Computed values

PBEsol+DMFT gives Nb2SnReSe8 [Cm] (+1.5% uniaxial strain along [010]) an electronic specific heat coefficient of 13.34 mJ/(mol K²).
r2SCAN predicts that B11 ZrAg has an E_above_hull of 44 meV per atom, a cohesion energy of 4.36 eV/atom, a DOS at the Fermi level of 0.32 per eV per atom, a bare Sommerfeld coefficient of 1.50 mJ/(mol K²) and a ρ$_{calc}$ of 8.14 g/cm^3.
r²SCAN+rVV10 gives tetragonal gallium selenide Ga$_{2}$Se$_{5}$ [No. 87] a C$_{V}$,m at 50 K of 62.3 J/(mol K), a C$_{V}$,m at 100 K of 118.3 J/(mol K), a C$_{V}$,m at 200 K of 156.1 J/(mol K), a C$_{V}$,m at 298 K of 165.9 J/(mol K), a C$_{V}$,m at 600 K of 172.2 J/(mol K) and a C$_{V}$,m at 1000 K of 173.6 J/(mol K).
r2SCAN gives rhombohedral Ba$_{2}$NF [No. 166] a C$_{V}$,m at 50 K of 42.4 J/(mol K), a C$_{V}$,m at 100 K of 72.0 J/(mol K), a C$_{V}$,m at 200 K of 89.6 J/(mol K), a C$_{V}$,m at 298 K of 94.8 J/(mol K), a C$_{V}$,m at 600 K of 98.4 J/(mol K) and a C$_{V}$,m at 1000 K of 99.2 J/(mol K).
r2SCAN predicts that NiSb$_{2}$:Pb (6 Pb_Sb per 16 Sb sites) (remark: it fails the test of stability) has a relative volume of formation of -10.40 %, a formation energy of -0.1003 eV/atom and an energy above the convex hull of competing phases of 0.0759 eV/atom.
PBEsol+DMFT predicts that VSnS3Se [Pm] has an electronic specific heat coefficient of 26.298 mJ/(mol K²).
PBEsol+DMFT gives tetragonal Hf$_{4}$MoC$_{2}$N$_{3}$ [No. 107] an electronic specific heat coefficient of 9.16 mJ/(mol K²).
r2SCAN gives rhombohedral Nb-Mn-Ni compound Nb$_{2}$Mn$_{3}$Ni [No. 166] a cohesion energy of 4.62 eV/atom, a DOS at the Fermi level of 1.04 per eV per atom, a bare Sommerfeld coefficient of 14.76 mJ/(mol K²) and a ρ$_{calc}$ of 7.97 g/cm^3.
r²SCAN+rVV10 gives monoclinic La$_{6}$Bi$_{2}$Te$_{3}$S [No. 12] an E_above_hull of 33 meV per atom, a cohesion energy of 5.17 eV/atom, a DOS at the Fermi level of 0.33 per eV per atom, a bare Sommerfeld coefficient of 9.4 mJ/(mol K²), a ρ$_{calc}$ of 6.94 g/cm^3 and an E$_{form}$ (SOC) of -1.743 eV/atom.
PBEsol+DMFT gives rhombohedral Ba-Co-Ga compound Ba$_{2}$CoGa [No. 160] an electronic specific heat coefficient of 11.324 mJ/(mol K²).
r2SCAN gives orthorhombic V-Cr-Ga compound V$_{3}$Cr$_{2}$Ga$_{3}$ [No. 44] an E_above_hull of 84 meV per atom, a cohesion energy of 3.83 eV/atom, a DOS at the Fermi level of 0.43 per eV per atom, a bare Sommerfeld coefficient of 8.08 mJ/(mol K²) and a ρ$_{calc}$ of 6.84 g/cm^3.
r2SCAN gives 3R-CaGe$_{2}$ a lattice vibrational entropy at 50 K of 8.7 J/(mol K), a lattice vibrational entropy at 100 K of 32.1 J/(mol K), a lattice vibrational entropy at 200 K of 72.3 J/(mol K), a lattice vibrational entropy at 298 K of 99.9 J/(mol K), a lattice vibrational entropy at 600 K of 150.6 J/(mol K) and a lattice vibrational entropy at 1000 K of 188.4 J/(mol K).
r²SCAN+rVV10 gives glassy Nb$_{2}$O$_{5}$/Li$_{2}$O-doped TeO$_{2}$ (15 mol% Nb$_{2}$O$_{5}$ and 5 mol% Li$_{2}$O) (remark: a learned potential made the glass) a vibrational entropy at 300 K of 2.73 k_B per atom and a zero point energy E$_{ZP}$ of 64.8 meV per atom.
r2SCAN predicts that tetragonal Gd$_{2}$O$_{2}$Te [No. 139] has a C$_{V}$,m at 50 K of 37.5 J/(mol K), a C$_{V}$,m at 100 K of 66.0 J/(mol K), a C$_{V}$,m at 200 K of 95.5 J/(mol K), a C$_{V}$,m at 298 K of 108.5 J/(mol K), a C$_{V}$,m at 600 K of 120.0 J/(mol K) and a C$_{V}$,m at 1000 K of 123.0 J/(mol K).
r2SCAN predicts that L21 YPd$_{2}$In has an E_above_hull of 10 meV per atom, a cohesion energy of 4.55 eV/atom, a DOS at the Fermi level of 0.48 per eV per atom, a bare Sommerfeld coefficient of 4.52 mJ/(mol K²) and a ρ$_{calc}$ of 8.99 g/cm^3.
r2SCAN gives CuGa2Al6 [Immm] an E_above_hull of 43 meV per atom, a cohesion energy of 3.49 eV/atom, a DOS at the Fermi level of 0.26 per eV per atom, a bare Sommerfeld coefficient of 5.49 mJ/(mol K²) and a ρ$_{calc}$ of 3.82 g/cm^3.
PBEsol+DMFT predicts that hexagonal molybdenum phosphide MoP [No. 187] (biaxially strained by +0.5% in the (0001) plane) has an electronic specific heat coefficient of 2.076 mJ/(mol K²). When MoP (P-6m2) is measured, the Sommerfeld coefficient is 2.38 mJ/(mol K²) (from the heat capacity, on a single crystal).
PBEsol+DMFT predicts that the C14 HfFe$_{2}$(10$\bar{1}$0) surface (8.4 Å thick layer) has an electronic specific heat coefficient of 56.28 mJ/(mol K²).
r2SCAN predicts that monoclinic zirconium iron silicide ZrFe$_{3}$Si$_{2}$ [No. 12] has an E_above_hull of 28 meV per atom, a cohesion energy of 5.29 eV/atom, a DOS at the Fermi level of 0.40 per eV per atom, a bare Sommerfeld coefficient of 5.58 mJ/(mol K²) and a ρ$_{calc}$ of 6.36 g/cm^3.
PBEsol+DMFT gives Y2CoNi4Si3 [P-4m2] (at 2 GPa) an electronic specific heat coefficient of 42.13 mJ/(mol K²).
r2SCAN gives tetragonal Co-Zn compound Co$_{4}$Zn [No. 87] an E_above_hull of 63 meV per atom, a cohesion energy of 4.04 eV/atom, a DOS at the Fermi level of 0.62 per eV per atom, a bare Sommerfeld coefficient of 7.25 mJ/(mol K²) and a ρ$_{calc}$ of 8.89 g/cm^3.
r2SCAN gives trigonal manganese iron germanide Mn$_{4}$FeGe$_{3}$ [No. 162] an E_above_hull of 0.0 meV per atom, a cohesion energy of 3.83 eV/atom, a DOS at the Fermi level of 0.38 per eV per atom, a bare Sommerfeld coefficient of 7.12 mJ/(mol K²) and a ρ$_{calc}$ of 7.39 g/cm^3.
r2SCAN predicts that Cr2Se3 [P-31c] has a lattice vibrational entropy at 50 K of 13.0 J/(mol K), a lattice vibrational entropy at 100 K of 49.0 J/(mol K), a lattice vibrational entropy at 200 K of 113.5 J/(mol K), a lattice vibrational entropy at 298 K of 158.5 J/(mol K), a lattice vibrational entropy at 600 K of 243.0 J/(mol K) and a lattice vibrational entropy at 1000 K of 306.0 J/(mol K). Experimentally, Cr2Se3 (γ) has a standard entropy of 178 J/(mol K) (298.15 K, heat capacity below 60 K taken from α phase, magnetic transition subtracted, heat capacity calorimetry).
r2SCAN gives cubic scandium zinc oxide Sc$_{3}$ZnO [No. 221] an E_above_hull of 0.0 meV per atom, a cohesion energy of 4.80 eV/atom, a DOS at the Fermi level of 0.42 per eV per atom, a bare Sommerfeld coefficient of 5.00 mJ/(mol K²) and a ρ$_{calc}$ of 4.37 g/cm^3.